1. NaPb₂SbTe₄ (C2/m, no. 12): DFT-r2SCAN optical dielectric constant 20.66, lowest zone-centre optical mode frequency 4 cm⁻¹, top of the phonon spectrum at Γ with the LO–TO correction applied 155 cm⁻¹, average Sb BEC 7.58 e, largest principal refractive index 4.97
2. NaBO2 (R-3c): DFT-PBEsol density 2.51 g cm⁻³ [experiment: density 2464 kg/m³ (298 K)]
3. Li4GeSi (R3m): PBEsol with the coupling to phonons Sommerfeld coefficient 3.11 mJ/(mol K²)
4. NbRu₃Al₂ (P3̄m1, no. 164): DFT-r2SCAN ρλ product along [001] 17.06 10⁻¹⁶ Ω m²
5. CoSO (P3m1), sheet, 3 layers: PBE+D3(BJ) mean distance to the closest neighbouring atom 2.026 Å, vertical distance between the top and bottom atoms 11.29 Å, average interlayer spacing 4.547 Å
6. 1T'-tantalum(IV) telluride: optB86b-vdW net magnetic moment μ 0.00 μB per atom
7. TiMn2Ge2 (I4/mmm), double counting: fixed, kelvin: 600: PBEsol+DMFT at 600 K with a fixed double counting, paramagnetic DMFT bandgap Eg in the PM phase 0.0 eV, largest dynamically screened local magnetic moment along a single axis in the paramagnetic phase (DMFT) 2.4 μB, largest DMFT instantaneous on-site magnetic moment (z component) 2.91 μB
8. rubidium cobalt trichloride (Pm3̄m, no. 221): DFT-r2SCAN formation energy -1.47 eV atom⁻¹
9. Ho2CrO6 (P21/m), no spin: DFT-r2SCAN formation energy -3.08 eV atom⁻¹
10. LaAgPb₂ (P4/nmm, no. 129): DFT (LDA) V/N 25.8 A^3/atom
11. Cs₂AgSb (Cmcm, no. 63): DFT-PBE net magnetic moment μ 0.00 μB per atom
12. Na₂C₂O₅ (C2, no. 5): DFT-HSE06 calculated direct gap Eg^dir 7.11 eV, density 2.27 g cm⁻³
13. Ni₃Al₃Si₄ (I4mm, no. 107): DFT-r2SCAN formation energy -0.27 eV atom⁻¹
14. CsBrF6 (R-3): PW91 (remark: doubtful) me* 4.12 m₀
15. Cd2AsCl (P3m1), -1% uniaxial strain along [0001]: DFT-PBEsol strain energy Es 0.382 meV per atom, uniaxial stress σ (positive in tension) -0.257 GPa
16. cubic lithium iodide, under 0.5 GPa pressure: DFT-PBEsol V/N 25.2 A^3/atom [experiment: LiI (Fm-3m) at ambient pressure: volume 27.00 Å³/atom (diffraction)]